compound	symmetry	case	expt.	functional	remark	result
In₂TiO₅ (101) surface	No. 62	top layer TiO₂, then InO, from the bulk band edges	-	HSE06	-	surface ionization energy 7.72 eV
Nb2Mo3	R-3m	-	-	HSEsol	-	density of states within about 0.2 eV of the Fermi level 0.428 states/eV per atom
Rb₂PdN₂O₄Cl₂	No. 64	-	volume 20.71 Å³/atom (diffraction)	r²SCAN	-	volume 20.5 Å³/atom
La₃ONSe₂	No. 12	hole carriers	-	r2SCAN + SOC	-	Seebeck coefficient at 600 K (doping 1e+18 per cm³) 718 μV/K; Seebeck coefficient at 600 K (doping 1e+19 per cm³) 520 μV/K; Seebeck coefficient at 600 K (doping 1e+20 per cm³) 323 μV/K; Seebeck coefficient at 600 K (doping 1e+21 per cm³) 137 μV/K
KLiCuBr4	P-1	-	-	HSE06	-	sizes of the largest moments within atomic spheres (Cu) 0.57 μB
SrHfP₂	No. 166	-	-	r2SCAN+rVV10	-	volume 22.5 Å³/atom
Pr2NCl3	Ibam	-	-	r²SCAN	-	electrons per atom (filled shells, Pr 5d) 1.5; band centre from the valence band top (filled shells, Pr 5d) -2.05 eV; electrons per atom (filled shells, N 2p) 4.0; band centre from the valence band top (filled shells, N 2p) -0.49 eV; electrons per atom (filled shells, Cl 3p) 5.5; band centre from the valence band top (filled shells, Cl 3p) -2.80 eV
CsTl₃Cd₂Ti₂O₈	No. 81	-	-	PBEsol	-	hole mass (harmonic mean over directions) 1.335 m_e; highest zone-centre vibration of the computed cell 745.7 cm⁻¹; median energy of the optical transitions 5.916 eV
BaSn₃S₄	No. 6	-	-	r2SCAN+rVV10	-	bulk over shear modulus 1.74; longitudinal sound speed 3.77 km/s; transverse sound speed 2.15 km/s; mean sound speed 2.39 km/s; Debye temperature 239 K; minimum lattice thermal conductivity 0.51 W/(m K)
SbAsSe₃	No. 14	-	-	HSE06	-	calculated band gap 1.71 eV
Ba2ScO3F	I4mm	K on Ba's site, site 2a at 0 0 0	-	r2SCAN with HSE06 band edges	further charges may be stable	zero phonon line (electron capture at charge 0) 4.37 eV; relaxation energy (electron capture at charge 0) 0.84 eV; mean phonon energy (electron capture at charge 0) 54 meV; lower bound on the Huang Rhys factor (electron capture at charge 0) 15.5; classical barrier to nonradiative capture (electron capture at charge 0) 3.71 eV; emission peak if radiative (electron capture at charge 0) 3.53 eV
Pd₈Sn	No. 139	-	-	r²SCAN	-	mean Bader basin volume (Pd) 15.4 Å³; mean Bader basin volume (Sn) 14.8 Å³
GaSBr	No. 31	2D form, layer count 3	-	HSE06+D3	-	calculated band gap 3.46 eV
C₅H₅ClCuN₃O₂	No. 14	-	-	r2SCAN+rVV10	-	elastic constant (C44) 14.4 GPa; elastic constant (C55) 7.9 GPa; elastic constant (C66) 3.1 GPa; elastic constant (C15) -1.4 GPa; elastic constant (C25) -1.4 GPa; elastic constant (C35) -10.5 GPa
C₂₄H₂₀BRb	No. 121	conduction-band electrons	-	HSE06 + SOC	-	Seebeck coefficient at 600 K (doping 1e+18 per cm³) -696 μV/K; Seebeck coefficient at 600 K (doping 1e+19 per cm³) -498 μV/K; Seebeck coefficient at 600 K (doping 1e+20 per cm³) -300 μV/K; Seebeck coefficient at 600 K (doping 1e+21 per cm³) -105 μV/K
TlMnAs₃S₆	No. 159	-	-	r²SCAN	-	magnetic moment 0.00 μB/atom
TiSeCl	No. 11	-	-	r2SCAN+rVV10	-	barrier to sliding 2.82 meV/Å²; barrier to sliding, at the harder gap if there are two 2.82 meV/Å²
PdPtBr₆	No. 162	-	-	r2SCAN+rVV10	-	energy above hull 37 meV/atom; cohesive energy 2.74 eV/atom; density 5.73 g/cm³; formation energy with spin-orbit coupling -0.308 eV/atom
Ca₃Ni₄Ge₂	No. 12	-	-	r²SCAN	-	mean Bader charge (Ca) 1.34 e; mean Bader charge (Ni) -0.67 e; mean Bader charge (Ge) -0.67 e
Ca2SnGeSe4	P2/m	-	-	B3LYP	-	volume 27.2 Å³/atom
ordered Mg₀.₅Cd₀.₅O	No. 166	-	-	r²SCAN	-	electron effective mass 0.26 m_e
AsP₃	No. 160	V_{As}×, As-rich limit, 64-atom supercell	-	r2SCAN+D3(BJ)	doubtful: it includes the strain energy of another functional's geometry	formation energy 2.16 eV
MoSiC2	P-4m2	at 7.5 GPa	-	AM05	-	density of states within about 0.2 eV of the Fermi level 0.660 states/eV per atom; mean Fermi velocity 3.997 10⁵ m/s
tetragonal Mn₃Ga(112) deposited on hexagonal SrAgP(101̄2)	-	-	-	r2SCAN+rVV10	this method failed a lab check: work of separation	work of separation 1.82 J/m²